r2SCAN run on KBa2WO5(OH) (No. 1) finished: E_f = -2.51 eV per atom
SevenNet-0 (machine-learned potential) run on SnGeBi4Te8 (C2/m), sheet, 1 layer (remark: doubtful: it includes the strain energy of another functional's geometry) finished: E_f = -0.26 eV per atom
r2SCAN run on AgSnF8 (No. 13) finished: E_f = -1.72 eV per atom
HSE06 run on barite-type BaSeO4 finished: E_f = -1.76 eV per atom [lab value: formation enthalpy = -1150 kJ/mol]
r2SCAN run on CePtSn (No. 62) finished: E_f = -1.12 eV per atom
r2SCAN run on HfHg2 (No. 139) finished: E_f = -0.02 eV per atom
rev-vdW-DF2 run on chalcopyrite BeCN2 finished: E_f = -0.53 eV per atom
r2SCAN run on KCdAs (No. 129) finished: E_f = -0.56 eV per atom
r2SCAN run on Ba3Sc4O9 (R-3m) finished: E_f = -3.53 eV per atom
PBEsol run on BaSi4 (No. 139) finished: E_f = -0.20 eV per atom
PBE run on TaV2Al3B3 (No. 63) finished: E_f = -0.51 eV per atom
r2SCAN+rVV10 run on Cs2InBiH2 (No. 44) finished: E_f = -0.40 eV per atom
r2SCAN+rVV10 run on Bi2O3 (No. 12) finished: E_f = -1.29 eV per atom [lab value: Bi2O3 (monoclinic, P21/c): formation enthalpy = -574 kJ/mol (298 K)]
r2SCAN run on La5LuIn2 (No. 139) finished: E_f = -0.35 eV per atom
LDA run on TiCo2Al (No. 123) (remark: doubtful: it includes the strain energy of another functional's geometry) finished: E_f = -0.54 eV per atom [lab value: TiCo2Al (Fm-3m): formation enthalpy = -220 kJ/mol (powder, 298 K, high-temperature direct synthesis calorimetry)]
PBE run on Na2HfMoO6 (No. 146) (remark: doubtful: it includes the strain energy of another functional's geometry) finished: E_f = -2.39 eV per atom
r2SCAN+rVV10 run on ZnSnSe2 (No. 160) finished: E_f = -0.55 eV per atom
r2SCAN run on ScVN2 (R-3m) finished: E_f = -1.71 eV per atom
HSE06+D3 run on IrPSe (No. 29) finished: E_f = -0.92 eV per atom
r2SCAN run on K2SrOs2O7 (No. 139) finished: E_f = -1.76 eV per atom
r2SCAN run on Pb3Bi (No. 63) finished: E_f = 0.02 eV per atom
r2SCAN run on Hf2Ta6N7 (Fm-3m) finished: E_f = -1.29 eV per atom
r2SCAN run on NaSr3RuO6 (No. 167) finished: E_f = -2.43 eV per atom
HSE06 run on Ba2CaWO6 (No. 87) finished: E_f = -2.85 eV per atom